Simulation summary

Pb2 Se3 Sn1 (#164) | r2SCAN (remark: doubtful: so small a gap may close between the k-points) | calculated electronic band gap: 0.10 eV; vs measured: Pb2 Se3 Sn1 (alloy, Fm-3m): band gap = 0.1 eV (film, doped, 2 K, infrared Landau-level magneto-spectroscopy)